Simulation summary

With r2SCAN, we obtain for Li2CeSbS4 (space group Imma) a calculated bandgap energy of 0.69 eV. With HSE06, we obtain for cesium hexafluoroarsenate (space group R3̄, No. 148) a calculated bandgap energy of 8.36 eV. Calculations on SrCa₃Cu₄N₄ (space group P4̄m2, No. 115) with DD-r2SCANH with spin-orbit coupling yield a calculated bandgap energy of 0.91 eV. Calculations on LaAg₂GaGe (space group P4/nmm, No. 129) with r2SCAN yield a calculated bandgap energy of 0.00 eV. With LDA, we obtain for C₆N₆O₃ (space group P2₁, No. 4) (pressurized to 6 GPa) a calculated bandgap energy of 2.35 eV. With HSE06, we obtain for Li₂PaUN₄ (space group I4̄m2, No. 119) a calculated bandgap energy of 2.20 eV. Calculations on Na15Mg4Al7Sn4O30 (space group C2) with r2SCAN yield a calculated bandgap energy of 4.44 eV. With rMS-RPBEl, we obtain for LaLuPS (space group R3m) a calculated bandgap energy of 0.00 eV. With HSE06, we obtain for A-site-ordered perovskite Cu₃Mn₄ThO₁₂ a calculated bandgap energy of 0.00 eV. Measurements on BiOF (P4/nmm) find a band gap of 3.64 eV (optical gap). With r2SCAN0, we obtain for bismuth oxyfluoride (space group R3̄m, No. 166) a calculated bandgap energy of 5.41 eV. Calculations on β-aluminum titanate (space group Cmcm, No. 63) (-1% uniaxial deformation along [001]) with HISS yield a calculated bandgap energy of 5.53 eV. Calculations on K₂YBiTe₄ (space group P2/m, No. 10) with HSE06 yield a calculated bandgap energy of 2.20 eV. Calculations on Cs₃NbO₄ (space group I4̄2m, No. 121) (in the unit cell of Rb₃NbO₄) with DD-r2SCANH yield a calculated bandgap energy of 6.44 eV. With PBEsol, we obtain for LaY₂Lu₃O₉ (space group Cm, No. 8) a calculated bandgap energy of 3.68 eV. With r2SCAN, we obtain for NdScSi (space group I4/mmm, No. 139) (remark: 4f levels left out) a calculated bandgap energy of 0.00 eV. Calculations on Sc₃GeN (space group P4/mbm, No. 127) with HSE06 yield a calculated bandgap energy of 0.00 eV. Experiment gives LiCuS (phase not stated) an optical gap of 2.0 eV (assuming indirect transition, sputtered film, optical transmission and reflection). With DD-r2SCANH with spin-orbit coupling, we obtain for LiCuS (space group F-43m) a calculated bandgap energy of 2.58 eV. With HSE06, we obtain for In₄Se₃S₂ (space group C2/m, No. 12) a calculated bandgap energy of 0.00 eV. Calculations on Rb₂MnGeS₄ (space group I4̄2m, No. 121) (in the unit cell of Rb₂MnSnS₄) with HSE06 yield a calculated bandgap energy of 3.17 eV. With HSE12, we obtain for AuPd₂CuSn₂ (space group P3m1, No. 156) (+0.5% uniaxial deformation along [11̄00]) a calculated bandgap energy of 0.00 eV. Calculations on Cu₂HgGeSe₃S (space group Cm, No. 8) with HSE06 yield a calculated bandgap energy of 0.62 eV. Calculations on SrAg₂RuCl₈ (space group P1̄, No. 2) with HSE06 yield a calculated bandgap energy of 1.17 eV. Calculations on Hf₂SnSSe₅ (space group P3m1, No. 156) (+2% (0001) biaxial strain, out-of-plane dimension fixed) with r2SCAN+rVV10 yield a calculated bandgap energy of 0.84 eV. In the lab, unstrained URh2Ge2 (phase not stated) shows a band gap of 0 eV (a metal, no gap). With HSE06, we obtain for URh₂Ge₂ (space group I4/mmm, No. 139) (+2.4% axial strain along [100] at fixed cross-section) a calculated bandgap energy of 0.00 eV. With HSE06, we obtain for LiLa2TcO6 (space group P21/c) a calculated bandgap energy of 1.46 eV. Calculations on MnIn₂Se₃S (space group P1, No. 1) with r2SCAN+rVV10 yield a calculated bandgap energy of 1.50 eV. Calculations on SrCa₂Sc₆O₁₂ (space group P3̄, No. 147) with HSE06 yield a calculated bandgap energy of 4.55 eV. With HISS, we obtain for Ni3Zn3Al (space group R-3m) a calculated bandgap energy of 0.00 eV. With DD-RSH-CAM, we obtain for lithium hexafluorogermanate (space group P3̄1m, No. 162) (in the unit cell of Li₂SnF₆) a calculated bandgap energy of 13.52 eV. With B1WC, we obtain for Ba₂Sr₂Se₃Te (space group I4/mmm, No. 139) (pressurized to 4 GPa) a calculated bandgap energy of 2.45 eV. With HSE06, we obtain for a (100)-oriented surface of ZrGaSe (space group P4/nmm, No. 129) (slab thickness = 5.5 Å) a calculated bandgap energy of 0.00 eV. With HSE06+D3, we obtain for AsAt₃ (space group R3̄, No. 148) (pressurized to 1.5 GPa) a calculated bandgap energy of 1.99 eV.